## tetragonal BiOI(001) with a tetragonal Ta$_{2}$Si(101) overlayer
r²SCAN+rVV10 with HSE06 band edges results
remark: this method failed a lab check: a barrier's change between two metals on one substrate
electron barrier: -0.671 eV
hole barrier: 2.68 eV

## Br$_{6}$NaRbTh [P-31c, trigonal]
r²SCAN+rVV10 results
volume: 38.4 Å³/atom

## La$_{8}$Sb$_{5}$Si [I-4, tetragonal], 121Sb Mössbauer spectrum
r²SCAN+rVV10 results
mean isomer shift against InSb: 1.25 mm/s

## In3AsTe3 [Cm], electrons
HSE06 + spin-orbit coupling results
highest power factor over relaxation time (300 K): 1.1 ×10¹⁰ W/(m K² s)
highest power factor over relaxation time (600 K): 3.8 ×10¹⁰ W/(m K² s)
highest power factor over relaxation time (900 K): 11 ×10¹⁰ W/(m K² s)

## scandium niobate [Cmc2$_{1}$, orthorhombic], +2.4% biaxial strain parallel to (001), zero out-of-plane strain
HSE06+BSE results
binding energy of the lowest direct exciton: 0.578 eV
refractive index at 589 nm with excitons: 2.277

## AgCaSn$_{3}$ [Cmmm, orthorhombic]
r2SCAN results
volume: 27.2 Å³/atom

## cubic Laves phase LaAl2 [Fd-3m]
HISS results
bulk modulus: 72 GPa
lab value: bulk modulus 69 GPa

## BrNZn$_{2}$ [Pna2$_{1}$, orthorhombic], (100) slab, thickness t = 6.2 Å
r2SCAN results
calculated smallest direct gap: 2.541 eV
lab value: bulk BrNZn2 (Pna21): band gap 3.28 eV

## FeRb$_{3}$S$_{3}$ [P2$_{1}$/c, monoclinic]
r²SCAN+rVV10 results
electron density of states mass: 12 m_e
effective density of conduction states at 300 K: 9.8e+20 per cm³
distance to the next conduction band of its spin: 0.00 eV
hole mass: 17 m_e
hole density of states mass: 10 m_e
effective density of valence states at 300 K: 8.1e+20 per cm³

## CaFeO$_{6}$Te [P312, trigonal], spin-parallel state
PBEsol results
volume: 12.3 Å³/atom

## C$_{10}$H$_{6}$Cl$_{6}$CoN$_{2}$ [P-4b2, tetragonal]
r²SCAN+rVV10 results
nearest neighbours (C–H): 1.08 Å
nearest neighbours (C–N): 1.34 Å
nearest neighbours (C–C): 1.39 Å
nearest neighbours (C–Cl): 1.73 Å
nearest neighbours (Co–N): 2.15 Å
nearest neighbours (Co–Cl): 2.44 Å

## cubic SrF$_{2}$(111)/monoclinic Y$_{2}$Si$_{2}$O$_{7}$(110) interface
r²SCAN+rVV10 results
work of separation: 1.02 J/m²
shortest distance across: 2.22 Å
interface dipole: -0.570 eV